{"compound": "NbV4Mo3", "space_group": "Pmmm, orthorhombic", "method": "r2SCAN", "bulk elastic modulus [GPa]": 219}
{"compound": "ScZrIr2", "space_group": "P4/mmm, tetragonal", "method": "r2SCAN", "bulk elastic modulus [GPa]": 183}
{"compound": "BaNi2Ga5", "space_group": "Immm, orthorhombic", "method": "r2SCAN", "bulk elastic modulus [GPa]": 70}
{"compound": "C9H4MnN2O4", "space_group": "P2_1/c, monoclinic", "method": "r2SCAN+rVV10", "bulk elastic modulus [GPa]": 34}
{"compound": "ZrNb(PO4)3", "space_group": "R3c", "method": "r2SCAN", "bulk elastic modulus [GPa]": 94}
{"compound": "Ag2OF2", "space_group": "C2/m, monoclinic", "method": "r2SCAN", "bulk elastic modulus [GPa]": 29}
{"compound": "scheelite-type BaMoO4", "space_group": "I4_1/a, tetragonal", "experiment": "bulk modulus = 56 GPa (scheelite, high-pressure synchrotron powder X-ray diffraction)", "method": "PET-OMat, Reuss's bound at 300 K, on a structure that the potential relaxed and DFT didn't", "bulk elastic modulus [GPa]": 50}
{"compound": "CoAu2Zn8", "space_group": "Immm", "method": "r2SCAN", "bulk elastic modulus [GPa]": 110}
{"compound": "ZrTiTa2Hf4Ge4", "space_group": "Pmm2, orthorhombic", "method": "MACE-MPA-0 (machine-learned potential)", "bulk elastic modulus [GPa]": 139}
{"compound": "BaCrP2O7", "space_group": "P-1, triclinic", "method": "r2SCAN+U", "bulk elastic modulus [GPa]": 60}
{"compound": "Ba2Sr6IrPt", "space_group": "Fm-3m, cubic", "method": "r2SCAN", "bulk elastic modulus [GPa]": 23}
{"compound": "MoPd12", "space_group": "Im-3, cubic", "method": "PET-OMat-S (machine-learned potential)", "bulk elastic modulus [GPa]": 154}
{"compound": "Co3CdN", "space_group": "Pm-3m, cubic", "method": "r2SCAN", "bulk elastic modulus [GPa]": 200}
{"compound": "ZrRh4Zn2Al", "space_group": "P4/mmm, tetragonal", "method": "r2SCAN", "bulk elastic modulus [GPa]": 198}
{"compound": "MgFeF6", "space_group": "P-1, triclinic", "method": "r2SCAN+U", "bulk elastic modulus [GPa]": 29}
{"compound": "InScZnO4", "space_group": "R3m, rhombohedral", "method": "PBEsol", "bulk elastic modulus [GPa]": 156}
{"compound": "Ti9N", "space_group": "P-3m1, trigonal", "method": "r2SCAN", "bulk elastic modulus [GPa]": 129}
{"compound": "LaIrIn4", "space_group": "Cmcm, orthorhombic", "method": "r2SCAN", "bulk elastic modulus [GPa]": 80}
{"compound": "SmZnGa", "space_group": "P6_3/mmc, hexagonal", "method": "r2SCAN", "bulk elastic modulus [GPa]": 77}
{"compound": "CaBiO(PO4)", "space_group": "P2_1/c, monoclinic", "method": "r2SCAN+rVV10", "bulk elastic modulus [GPa]": 81}
{"compound": "Y6As3P2Se", "space_group": "C2/m", "method": "r2SCAN", "bulk elastic modulus [GPa]": 86}
{"compound": "BeScAlTiO6", "space_group": "P2_12_12_1, orthorhombic", "method": "r2SCAN", "bulk elastic modulus [GPa]": 209}
{"compound": "B2Al3As4Sb", "space_group": "Imm2, orthorhombic", "method": "PET-OMat-S (machine-learned potential)", "bulk elastic modulus [GPa]": 78}
{"compound": "chalcopyrite CuAlTe2", "method": "r2SCAN", "bulk elastic modulus [GPa]": 56}